{"compound": "Ni2Co3Ge", "space_group": "P-3m1, #164", "method": "WC", "calculated bandgap [eV]": 0.00}
{"compound": "spinel cobalt chromite", "experiment": "band gap 2.5 eV (single crystal, 10 K, optical conductivity onset from reflectivity)", "method": "B3LYP", "calculated bandgap [eV]": 3.99}
{"compound": "SrNdAlO4", "space_group": "I4mm", "method": "DD-RSH-CAM", "remark": "4f levels left out", "calculated bandgap [eV]": 6.02}
{"compound": "CsK2InCl6", "space_group": "R3, #146", "method": "r²SCAN+rVV10", "calculated bandgap [eV]": 4.43}
{"compound": "Ba2SiO4", "space_group": "P63", "method": "HSE06", "calculated bandgap [eV]": 5.99}
{"compound": "Cs2AgVS4", "space_group": "Fddd, #70", "method": "HSE06", "calculated bandgap [eV]": 2.41}
{"compound": "LaGdH2I4", "space_group": "P-6m2, #187", "method": "HSE06", "calculated bandgap [eV]": 3.69}
{"compound": "TiV4NiGa2", "space_group": "P-4m2, #115", "method": "r²SCAN", "calculated bandgap [eV]": 0.00}